Calculated properties

rhombohedral ordered SrMg₀.₅Zn₀.₅ [#160] / MS-B86bl / heat of formation -0.05 eV atom⁻¹
Pb4Sn2Se5Te [P3m1] / PBEsol / incompressibility 51 GPa
monoclinic CrUF₆ [#12] / r²SCAN+U shifted to the HSE06 gap / theoretical blueshift of the absorption onset from the bandgap 0.00 eV / E_onset (direct absorption, α = 10/μm) 2.40 eV / absorption coefficient at 589 nm from direct transitions 0.00 per μm / ideal solar cell efficiency for a 0.5 μm thick absorber with direct absorption only 13.1 %
triclinic SrH₄P₂O₆ [#2] / r²SCAN+rVV10 / G 18.4 GPa / elastic modulus (E) 46.6 GPa / Poisson coefficient 0.27 / theoretical density 2.83 g/cm^3 / bulk modulus −V(∂P/∂V) 28.3 GPa / universal anisotropy 3.0
monoclinic YAu₈Ga₂ [#12] / r2SCAN / real permittivity ε′ at 633 nm -13 / imaginary relative permittivity (2nk) at 633 nm 22
cubic BaGaH₅ [#216] / PET-OMAD-S+D3(BJ) (machine-learned potential) / frequency of the lowest Γ-point optical mode (negative values denote imaginary frequencies) -250.1 cm⁻¹
Cu2Co2PtNi [P4/mmm], +1% biaxial strain in the (001) plane / PBEsol / frequency of the lowest Γ-point optical mode (negative values denote imaginary frequencies) 90.31 cm⁻¹
Ba2MgReO6 [Fm-3m] / r2SCAN / average on-site plus induced spin moment μ_s per Re 0.99 μ_B
Sc5CuAl4 [P4/mmm] / r2SCAN / number of electrons in occupied 3d states per Sc atom 1.9 / occupied Sc 3d band centre relative to E_F -1.77 eV / number of electrons in occupied 3d states per Cu atom 9.7 / occupied Cu 3d band centre relative to E_F -3.35 eV / number of electrons in occupied 3p states per Al atom 2.5 / occupied Al 3p band centre relative to E_F -2.52 eV
orthorhombic VNO₂F₆ [#65] / r²SCAN-L (remark: doubtful) / average electron effective mass 7.01 mₑ
trigonal CrCmPoO₆ [#163] / r²SCAN shifted to the HSE06 gap / static index of refraction (electronic only) 2.56 / ε_inf 6.57 / refractive index at a wavelength of 589 nm 3.85 / long-wavelength Δn 0.494 / Δn(589 nm) 2.193 / E_onset (direct absorption, α = 1/μm) 1.73 eV
tetragonal PdPtSi₂ [#99], -1% uniaxial strain along [100] / LDA / DOS within ~0.2 eV of E_F 0.207 states/eV per atom / mean Fermi speed 7.089 10⁵ m/s
tetragonal BaHfN₂ [#129] / r2SCAN / electron Fröhlich parameter α_e 1.42 / e⁻ polaron binding energy 67 meV / m*_pol (electron) 0.51 mₑ / mean polar LO phonon energy 47 meV
CsOsO3N [Pnma] / r2SCAN / heat of formation -1.08 eV atom⁻¹
cubic Ba₂PdTaO₆ [#225] / r2SCAN / heat of formation -2.57 eV atom⁻¹
In2SeS2 [I41md] / r²SCAN+rVV10 / energy above hull (E_hull) 70 meV atom⁻¹ / E_coh per atom 3.50 eV atom⁻¹ / theoretical density 4.10 g/cm^3
1L-PtSSe/1L-WTe₂ / r²SCAN+rVV10 with HSE06 band edges (remark: this method failed a lab check: barrier for holes) / VBO (WTe₂ − PtSSe) 1.21 eV
tetragonal LaTaO₄ [#88] / r2SCAN (remark: without LO-TO splitting) / highest Γ-point phonon frequency 827 cm⁻¹; vs measured: LaTaO4 (P21/c): highest zone-centre phonon = 832 cm⁻¹ (polycrystal, 97.5% dense, infrared reflectivity fit)
monoclinic Li₂In₂SiSe₆ [#9], on the r2SCAN+rVV10 structure / HSE06 with spin-orbit coupling / theoretical direct band gap 2.40 eV; vs measured: band gap = 2.54 eV (powder)
tetragonal ordered CdTe₀.₅Se₀.₅ [#122] / r²SCAN and r²SCAN+rVV10 (remark: signs depend on the cell's orientation) / 63 component of the linear electro-optic tensor r 4.78 pm/V / 41 component of the linear electro-optic tensor r 4.77 pm/V
Pd6AuGa2 [Fmmm] / r2SCAN / mean Bader basin volume V_Bader of Pd 16.0 Å³ / mean Bader basin volume V_Bader of Au 16.8 Å³ / mean Bader basin volume V_Bader of Ga 11.3 Å³
triclinic C₁₀H₁₀N₄ [#2] / r²SCAN+rVV10 / C–H nearest-neighbor distance 1.09 Å / C–N nearest-neighbor distance 1.33 Å
perovskite DyGaO₃ / r²SCAN+rVV10 (remark: without LO-TO splitting) / highest Γ-point phonon frequency 681 cm⁻¹
CdP4 [P21/c], S on P's site, site 4e at 0.26 0.21 0.75, in the growth that favours it most / r²SCAN with HSE06 band edges (remark: further charges may be stable) / ΔE_f(q = +1) with the Fermi energy at the VBM 0.76 eV / ΔE_f(q = -1) with the Fermi energy at the VBM 2.06 eV
monoclinic La₄TiO₄Se₄ [#12], conduction electrons / HSE06+SOC / Seebeck coefficient at 900 K and a carrier concentration of 1e+18 cm⁻³ -658 uV/K / Seebeck coefficient at 900 K and a carrier concentration of 1e+19 cm⁻³ -462 uV/K / Seebeck coefficient at 900 K and a carrier concentration of 1e+20 cm⁻³ -262 uV/K / Seebeck coefficient at 900 K and a carrier concentration of 1e+21 cm⁻³ -42 uV/K
tetragonal Ca₂AgZn₄Al₃ [#115] / r2SCAN / electric field gradient V_zz at Ca 1.07 ×10²¹ V/m² / EFG asymmetry parameter η at the Ca site 0.25 / Ca NQCC (absolute value) 1.06 MHz / highest nuclear quadrupole resonance frequency of calcium 0.225 MHz / electric field gradient V_zz at Ag 0.75 ×10²¹ V/m² / EFG asymmetry parameter η at the Ag site 0.00
Y2C on Si(001) / r²SCAN with HSE06 band edges (remark: this method failed its lab check) / electron barrier height 0.20 eV / hole barrier height 0.92 eV
ScIr2Ga [P4/mmm], 193Ir Mössbauer spectrum / r2SCAN / Ir isomer shift relative to Ir metal -0.19 mm/s
monoclinic ordered Rb₀.₅Na₀.₅PbSb₀.₂₅As₀.₇₅ [#8] / HSE06 / average electron effective mass 0.24 mₑ
Ba3Si2B6O16 [P-1], F on O's site, site 2i at 0.2 0.32 0.99, in the growth that favours it most / r²SCAN with HSE06 band edges / defect formation energy E^f for a mid-gap Fermi level 0.73 eV
Cu2AgAu2Al2 [C2/m] / r2SCAN / elastic stiffness constant C44 47.7 GPa / elastic stiffness constant C55 61.5 GPa / elastic stiffness constant C66 61.9 GPa / elastic stiffness constant C15 15.2 GPa / elastic stiffness constant C25 11.7 GPa / elastic stiffness constant C35 -14.9 GPa
TaPdTe5 [Cmcm] / r²SCAN+rVV10 / CIELAB lightness 74 / a* 1 / b* value 7 / C*_ab 7